Computed values

compound  symmetry  system  theory  remark  result  observed
In2ZnRbP3  P42/mmc  element: Rb  harmonic phonons (PBEsol, with r2SCAN's Born charges)  -  one-dimensional root mean square displacement of rubidium atoms at 0 K (PBEsol) 0.0782 Å; one-dimensional root mean square displacement of rubidium atoms at 298 K (PBEsol) 0.300 Å  -
Ti3LuH8  Pm-3m  -  PBEsol  -  ρ_calc 5.870 g/cm^3; mean NN distance 1.933 Å; a 4.521 Å; mean Lu–neighbor distance (8 nearest neighbors) 2.082 Å; mean Ti–neighbor distance (8 nearest neighbors) 1.920 Å  -
CoYBN  P4/nmm  -  PBEsol with the coupling to phonons  -  Sommerfeld coefficient 2.70 mJ/(mol K²)  -
MnF4  Cmce  -  r2SCAN+U  -  ρ_calc 3.72 g/cm^3; ΔE vs. competing phases 43 meV per atom  -
rock-salt NaCl  Fm-3m  -  PBEsol  -  theoretical E_gap 5.01 eV  band gap = 8.97 eV
CoSn2  I4/mcm  -  r²SCAN  -  volume per atom 18.0 A^3/atom  volume = 18.42 Å³/atom (diffraction)
Au3Cs  R-3m  -  r²SCAN  -  solar-weighted absorptance of a planar surface 42 %; −Re(ε)/Im(ε) at a wavelength of 555 nm 1.04; reflectance at 555 nm 51 %; reflectance difference between polarizations at 555 nm 59 points  -
RhTe  P63/mmc  -  r²SCAN  -  ρ_calc 9.58 g/cm^3; cohesive energy of the solid 4.20 eV/atom; DOS(EF) 0.58 per eV per atom  -
MoSeS  P-3m1  -  rev-vdW-DF2  -  theoretical E_gap 0.61 eV  MoSeS (Janus 1H monolayer, P3m1): optical gap = 1.75 eV (monolayer, 77 K, photoluminescence)
rock-salt LiCl  Fm-3m  -1.5% biaxial strain in the (110) plane  GW (G0W0 from PBE)  -  theoretical E_gap 9.00 eV  unstrained LiCl (rock-salt, Fm-3m): band gap = 9.5 eV (approximate)
ScPb3F9  R-3  -  r2SCAN+rVV10  -  ΔEf -3.09 eV/atom  -
Li3Sb  Fm-3m  -0.5% uniaxial strain along [111]  PBEsol  without LO-TO splitting  maximum zone-center phonon frequency (no LO-TO splitting) 351 cm^-1  -
CuNiAl2  Fm-3m  -  PET-OMAD-S (machine-learned potential)  without LO-TO splitting  maximum zone-center phonon frequency (no LO-TO splitting) 306 cm^-1  -
AlLiS2  P3221  -  r²SCAN  -  ΔEf -1.38 eV/atom  -
NaCl-type SrS  -  +3.6% uniaxial strain along [111], other dimensions held  PET-OMAD-S (machine-learned potential)  -  E(ε) − E(0) 8.680 meV per atom; applied uniaxial stress (σ > 0 for tension) 2.898 GPa  -
Cs4SeS3  Pmm2  -  HSE06  -  theoretical E_gap 2.48 eV  -
cubic Ca3PCl3  -  -  GW (G0W0 from PBEsol)  -  theoretical Eg (direct) 3.378 eV  -
SiHTe  P64  -  r²SCAN  -  volume per atom 32.4 A^3/atom  -
InAlP2  R-3m  on the lattice of InGaP2  PBEsol  -  resistivity–mean free path product in the basal plane 13.40 10⁻¹⁶ Ω m²; ρ0λ along c 9.604 10⁻¹⁶ Ω m²  -
MnNa2Cl4  Pbam  (010) surface, 18.1 Å film  SevenNet-0 (machine-learned potential)  -  surface energy γ 0.25 J/m^2  -
ZnCd3Pt4  P4/mmm  -  r²SCAN  -  volume per atom 16.3 A^3/atom  -
Th2Te5  I4/mmm  -  r2SCAN+rVV10  -  ΔEf -1.09 eV/atom  -
InGa3AsP3  Amm2  -  r2SCAN+rVV10  -  highest hole effective mass in any crystal direction 2.24 m0; energy separation to the next band at the valence band maximum 0.25 eV; smallest splitting between the lowest and next conduction bands near the conduction band minimum 0.30 eV; smallest separation ΔE_min to the next band for near-edge hole states 0.18 eV; splitting between the spin-up and spin-down conduction band minima 0.00 eV; depth of the highest opposite-spin valence state below the valence band maximum 0.00 eV  -
CsFeF3  P-1  -  r2SCAN+U  -  ρ_calc 4.87 g/cm^3; ΔE vs. competing phases -15 meV per atom  -